First-principles data

Calculations on YZrCo2Ge4 in Immm with r2SCAN, from the Fermi surface yield an average plasma frequency ω_p of 2.96 eV.

With PBE, we obtain for TaRu2Al in P4/mmm, No. 123 a N(E) within ~0.2 eV of E_F of 0.118 states/eV per atom.

With an optimally tuned hybrid (PBE-based, with a spin-orbit correction), we obtain for Cu2MgZrO4 in C2/m a calculated E_g^dir − E_g (optimally tuned hybrid) of 0.07 eV.

With r2SCAN, we obtain for half-Heusler MgPdSb in F-43m a minimum principal-axis plasma energy ħω_p,min of 6.27 eV, a flat-surface solar absorptance of 36 %, a −Re(ε)/Im(ε) at a wavelength of 633 nm of 1.86, a reflectivity at 633 nm of 65 % and a visible light transmittance of a film 10 nm thick of 86 %.

With r2SCAN, quasi-harmonic to first order, we obtain for SrZn2Ge2O7 in Cmcm a direction-averaged linear expansion coefficient α_L(300 K) computed with the r2SCAN functional of 1.4 ppm/°C, a mean α_L (r²SCAN, 300–1000 K) of 2.7 ppm/°C, a Grüneisen γ (300 K, r²SCAN) of 0.17, a r2SCAN thermal pressure coefficient at 300 K of 0.38 MPa/K, an α_a (300 K, r2SCAN) of 4.5 ppm/°C and a linear thermal expansion coefficient along the b axis at 300 K (r2SCAN) of -8.5 ppm/°C.

With r2SCAN+U, we obtain for thortveitite-type Mn2V2O7 a smaller of the donor d-orbital contribution to the VBM and the acceptor d-orbital contribution to the CBM of 45 %.

Calculations on Sr3MnAsF5 in R3m, No. 160 with r2SCAN yield an E(trial's own order) − E(lowest order found, collinear or not) of 20.7 meV per magnetic atom, an energy lowering due to spin noncollinearity with the structure frozen of 13.7 meV per magnetic atom, a ∠(S_i, S_j) for the closest spins that are neither parallel nor antiparallel of 120 deg, an E(lowest collinear) − E(noncollinear) of 13.5 meV per magnetic atom, an energy gain of noncoplanar order over the lowest coplanar or collinear state of 0.0 meV per magnetic atom and an E_FM − E_min (minimum over collinear and non-collinear orders) of 175 meV per magnetic atom.

With PBE, we obtain for Li2BaCl4 in I-42m (compare: mixture) a volume per atom (PBE) of 26.05 Å³ per atom and a GGA-PBE formation energy E_form of -2.050 eV/atom.

Calculations on CsLiF2 in C2/c, No. 15 with r2SCAN yield a volume per atom of 17.7 Å³ per atom. Experimentally, it has a volume of 17.88 Å³/atom (diffraction).

With PBEsol, we obtain for ZnGeN2 in R-3m, No. 166 (-3.6% biaxial strain in (0001), no Poisson relaxation) a lowest ω_opt(Γ) (< 0 if imaginary) of 122.6 cm-1.

With r2SCAN, we obtain for Mg2RuZn in F-43m a calculated density of 5.75 g cm⁻³, a cohesive energy per atom of 2.81 eV/atom and an electronic DOS g(E_F) of 0.39 per eV per atom.

With PBEsol with the coupling to phonons, we obtain for ScNb2Ru3 in P-3m1 a Sommerfeld coefficient of 12.85 mJ/(mol K²).